MoRuNiAl (space group P4mm) by PBE -> electronic DOS in a window of about ±0.2 eV centered on the Fermi energy 0.732 states/eV per atom, Fermi-surface average of vF 3.680 10⁵ m/s
KNi2AsO6 (space group P312) by r²SCAN+U -> atomic volume 13 Å³ per atom
rutile GeO2, -0.75% biaxial strain in the (001) plane by PBEsol -> S-wave velocity of the polycrystalline material 4.646 km s⁻¹, θD from elastic constants 730.6 K [experimental value: unstrained GeO2 (rutile, P42/mnm): transverse speed of sound 4.9 km/s (298 K), Debye temperature 773.3 K (293 K, from elastic constants, Hill average of single-crystal elastic constants, ultrasonic pulse)]
3C-SiC (space group F-43m) by PBEsol -> ΔHf -0.3 eV atom⁻¹ [experimental value: formation enthalpy -0.338 eV/atom (β, cubic, 298 K)]
CoGa3 (space group P4/mmm) by PET-OMat-S (machine-learned potential) -> atomic volume 15 Å³ per atom [experimental value: CoGa3 (P42/mnm): volume 15.64 Å³/atom (diffraction)]
MgHgO2 (space group P63/mmc) by HSE06 -> theoretical minimum direct energy gap 3.42 eV
FeRhSb (space group F-43m) by r²SCAN -> ΔHf -0.2 eV atom⁻¹
TlFeSe2 (space group C2/m) by r²SCAN+rVV10 -> conduction-band density of states effective mass 4.12 m_0, m*e along the lightest axis 1.99 m_0, m*e along the heaviest axis 5.57 m_0, vertical energy gap from the conduction band edge to the next band up 0.09 eV, hole DOS mass 2.18 m_0, minimum eigenvalue of the hole effective-mass tensor 0.86 m_0
CdCl2-type MgCl2, freestanding sheet, 4 layers by PBE+D3(BJ) -> cleavage energy Ecl 0.2 J m⁻²
Nb6PtAu (space group Pm-3) by r²SCAN -> calculated density 11.25 g/cm^3, cohesive energy of the solid 6.26 eV atom⁻¹, D(EF) 1.25 per eV per atom
Ca4Rh3H12 (space group Im-3m) by r²SCAN -> atomic volume 10 Å³ per atom
InSbSe3 (space group R3m), freestanding sheet, 2 layers by PBE+D3(BJ) -> cleavage energy Ecl 0.4 J m⁻²
Rb4SeS4 (space group P-43m) by PBE -> static relative permittivity 17
TcO3F (space group P21/c) by r²SCAN+rVV10 -> atomic volume 13 Å³ per atom [experimental value: volume 13.40 Å³/atom (158 K, diffraction)]
ZrGeC2 (space group R3m) by PBEsol -> isotropic shear modulus μ (Hill approximation) 41.84 GPa, VRH-averaged elastic modulus E 114.9 GPa, elastic stiffness coefficient c11 261.5 GPa, elastic stiffness coefficient c12 86.32 GPa, elastic stiffness coefficient c13 87.47 GPa
hexagonal WC, +0.75% biaxial strain in the (10-10) plane by CHGNet 0.3.0 (machine-learned potential) (remark: without LO-TO splitting) -> ω_max(Γ) 410 cm⁻¹